First-principles data

Formula, Symmetry, System, Functional, Remark, Result, measured
rhombohedral BiFeO3, -, -, AM05, -, isotropic modulus of rigidity 33.6 GPa; isotropic Young's modulus 91.2 GPa; aggregate Poisson's ratio 0.357; second-order elastic constant C11 211 GPa; second-order elastic constant C12 125 GPa; second-order elastic constant C13 51.1 GPa, "C11 215 GPa (by acoustic pump-probe spectroscopy, on a single crystal)"
GaCl2, Pnna, -, r2SCAN+rVV10, -, calculated E_g (direct) 3.86 eV, -
nine-layer rhombohedral BaRuO3, -, -, DFT-r2SCAN, -, bulk modulus B_0 115 GPa, -
RuI3, No. 162, "sheet, 2-layer", DFT (LDA), -, total magnetic moment per atom 0.00 μ_B/atom, -
MgInAlSe4, No. 82, -, r2SCAN+rVV10, -, per-axis rms displacement of Mg atoms from equilibrium at 0 K 0.061 angstrom; per-axis rms displacement of In atoms from equilibrium at 0 K 0.042 angstrom; per-axis rms displacement of Al atoms from equilibrium at 0 K 0.054 angstrom; per-axis rms displacement of Se atoms from equilibrium at 0 K 0.046 angstrom, -
SiGe3S8, I-42m, -, HISS+SOC, -, calculated energy band gap 2.76 eV, -
MgNb2O6 (310) surface, No. 60, -, DFT-r2SCAN, -, surface energy σ 1.20 J m⁻², -
a-(TiO2)0.675(Nb2O5)0.212(Ta2O5)0.113, -, -, r2SCAN+rVV10, a learned potential made the glass; this method failed its lab check; its conductivities tend to be low, κ_AF at 300 K 0.922 W m⁻¹ K⁻¹; thermal diffusivity κ/(ρc) at 300 K 0.386 mm²/s, -